Computed values

We ran PBEsol+DMFT at 600 K with a fixed double counting, paramagnetic on V₂NiSn₆ in I4/mcm (double counting: fixed, bands: pbesol, kelvin: 600) and found that its PM-state E_gap (DMFT) is 0.0 eV, its DFT+DMFT mass enhancement factor is 1.85, its Sommerfeld constant per formula unit calculated within DMFT is 36.8 mJ/(mol K²), its largest persistent on-site moment along one axis in the paramagnetic DMFT solution is 1.17 μ_B and its max. local √⟨m_z²⟩ (DMFT) is 2.25 μ_B. We ran SevenNet-l3i5 (machine-learned potential) on Rb2AuF in R-3m and found that its bulk elastic modulus is 13 GPa. We ran r²SCAN on Ba2Pt5Ag5 in Pmmm and found that its mean Bader effective charge QB of Ba is 1.37 e, its mean Bader effective charge QB of Pt is -0.56 e and its mean Bader effective charge QB of Ag is 0.01 e. When YNi₂Cu₃ in P6/mmm is calculated with r²SCAN, the average Bader volume of Y is 14.7 Å3, the average Bader volume of Ni is 13.5 Å3 and the average Bader volume of Cu is 13.9 Å3. When MoSiP₃O₁₁ in R3̄c is calculated with r2SCAN+U, the formation energy relative to the convex hull is 0.0 meV per atom and the density is 3.14 g/cc. When TaS₂ in R3̄m (under +6.75% shear between [112̄0] and [11̄00]) is calculated with rVV10, the lowest q = 0 optical phonon frequency ν_opt (minus sign if imaginary) is 199.2 cm⁻¹. We ran r2SCAN-L on Al₄Se₃Po₂ in C2/m and found that its ΔHf is -0.41 eV/atom. We ran r2SCAN+U on MnHfTaO₆ in P4₂nm and found that its Curie-Weiss temperature θCW is -24 K. When YCuSe₂ in P3m1 is calculated with HSE06, the theoretical minimum direct band gap is 2.49 eV and the theoretical Eg (with SOC) is 1.94 eV. When Zr₂CuZn₁₆ in R3m is calculated with r²SCAN, the D(EF) is 0.21 per eV per atom. We ran r2SCAN with HSE06 band edges on the Pr_Ca defect in takedaite (Ca₃(BO₃)₂) (at the chemical potential limit most favorable to the defect) and found that its formation energy at the VBM for charge state +1 is -3.89 eV and its formation energy at the VBM for charge state -1 is 6.94 eV. We ran r2SCAN+rVV10 on SbSe₂ in P3̄m1 and found that its D(EF) is 0.52 per eV per atom. We ran PET-OMat-S (machine-learned potential) on Cs₂PbZn₂Se₃S in Cm and found that its bulk elastic modulus is 22 GPa. We ran r2SCAN + SOC on Rh₂VGe in Cmcm and found that its rhodium orbital moment m_orb for S ∥ c is 0.005 μ_B, its vanadium orbital moment m_orb for S ∥ c is -0.009 μ_B, its Rh orbital magnetic moment (spin quantization axis along b) is 0.003 μ_B and its V orbital magnetic moment (spin quantization axis along b) is 0.000 μ_B. We ran PBEsol on Pd₃Zn in Pm3̄m (ε_biax = +1.5% in the (001) plane, all other strains zero) and found that its theoretical Eg is 0.00 eV. We ran r2SCAN+rVV10 with HSE06 band edges on the V_Zn defect in CsTmZnTe₃ in Cmcm (at the chemical potential limit most favorable to the defect) (remark: further charges may be stable) and found that its formation energy with the Fermi level at midgap is 0.07 eV. We ran r2SCAN+rVV10 on BaLaMnTe₄ in P2₁/m and found that its shear elastic modulus is 18.7 GPa, its elastic modulus (E) is 47.7 GPa, its negative ratio of transverse to axial strain is 0.28, its density is 5.88 g/cc, its hydrostatic bulk modulus is 35.2 GPa and its universal anisotropy factor AU is 0.54. When NaLi2RhF6 in R3 is calculated with r2SCAN shifted to the HSE06 gap, the optical absorption edge at 1 μm⁻¹ (direct transitions only) is 4.75 eV, the theoretical absorption onset relative to the band gap is 0.04 eV, the optical absorption edge at 10 μm⁻¹ (direct transitions only) is 7.85 eV, the optical absorption coefficient for vertical transitions at a wavelength of 589 nm is 0.00 per μm and the ideal PCE at 0.5 μm absorber thickness (direct transitions only) is 0.0 %. We ran LDA on AuCu in P-6m2 and found that its average volume per atom is 14.3 Å³ per atom. Measurements on AuCu (P4/mmm) find a volume of 14.39 Å³/atom (diffraction). When Ni₂CoSe₄ in Imma is calculated with r²SCAN, the Ni–Se nearest-neighbor distance is 2.28 Å and the Co–Se nearest-neighbor distance is 2.37 Å. When pyrochlore Lu₂Mn₂O₇ is calculated with r2SCAN+U and HSE06, the highest longitudinal-optic (LO) polar mode frequency is 719 cm⁻¹. When TaPd₆Te in P4/mmm is calculated with r2SCAN-L, the D(E) averaged from about 0.4 eV below to about 0.4 eV above EF is 0.507 states/eV per atom. We ran r²SCAN on Cu₂AuGaSe₄ in I4̄2m and found that its D(EF) is 0.71 per eV per atom. We ran r2SCAN+rVV10 on tetragonal NbPd₃(001) on top of hexagonal NbN(101̄0) and found that its ideal work of separation is 3.43 J/m^2, its shortest interatomic distance across the interface is 2.03 Å and its Φ(NbPd₃) − Φ(NbN) is -0.84 eV. When the V_Te defect in GaAlTe₂ in P6̄m2 (2i site at (2/3, 1/3, 0.14), under the growth conditions most favorable for the defect) is calculated with r2SCAN+rVV10 with HSE06 band edges (remark: further charges may be stable), the formation energy at the VBM for charge state 0 is 1.94 eV and the formation energy at the VBM for charge state -1 is 2.51 eV. We ran r²SCAN on ZnGaAl₁₄ in Amm2 and found that its width of the energy range where the principal components of Re ε differ in sign is 0.00 eV and its mean imaginary part of the interband dielectric function from 800 to 2500 nm is 108. When In2Nb3S6 in R32 is calculated with r2SCAN+rVV10, the In 5s electron count per atom (filled states) is 1.6, the normalized first moment of the occupied In 5s projected density of states about EF is -3.66 eV, the In 5p electron count per atom (filled states) is 1.2, the Nb 4d electron count per atom (filled states) is 4.1, the S 3p electron count per atom (filled states) is 4.4 and the normalized first moment of the occupied S 3p projected density of states about EF is -3.72 eV. When La3Ge2Si4 in C2/m is calculated with r²SCAN, the ΔHf is -0.67 eV/atom. We ran HSE06 on CaS2 in I4/mcm and found that its theoretical Eg is 2.18 eV. When CdZnTe₂ in R3m is calculated with r2SCAN shifted to the HSE06 gap + SOC, the theoretical absorption onset relative to the band gap is 0.14 eV, the optical absorption edge at 10 μm⁻¹ (direct transitions only) is 2.86 eV, the optical absorption coefficient for vertical transitions at a wavelength of 589 nm is 3.5 per μm and the ideal PCE at 0.5 μm absorber thickness (direct transitions only) is 27.6 %. When ScNi2Zn2 in C2/m is calculated with r²SCAN, the plasma frequency is 4.15 eV, the vF,rms is 4.10 ×10⁵ m/s, the ρλ is 12.9 ×10⁻¹⁶ Ω m², the min. plasma freq. is 3.87 eV, the largest principal value of ωp is 4.45 eV and the resistivity scaling figure of merit ρλ for the best axis is 11.5 ×10⁻¹⁶ Ω m². We ran r²SCAN on La₅Si₂Bi in I4/mcm and found that its C11 is 101 GPa, its C12 is 31.3 GPa, its C13 is 35.1 GPa, its C33 is 58.6 GPa, its C44 is 22.4 GPa and its C66 is 21.7 GPa.